Task: estimate the DD-r2SCANH result for GaS (gallium(II) sulfide) (space group R-3m, No. 166).
Answer: theoretical largest energy gap near the Fermi level 3.026 eV and theoretical HOMO-LUMO energy gap ΔEHL 3.026 eV
Experimentally, GaS (3-layer polytype, R-3m) has a band gap of 2.55 eV (film, room-temperature photoluminescence).

Task: estimate the r2SCAN+rVV10 shifted to the HSE06 gap result for BaLiKBr4 (space group P2_1/m, No. 11).
Answer: RI at 589 nm (along b) 1.78, refractive index n for 589 nm light polarised nearly normal to the b–c plane 1.78 and refractive index (589 nm, 6° from c) 1.81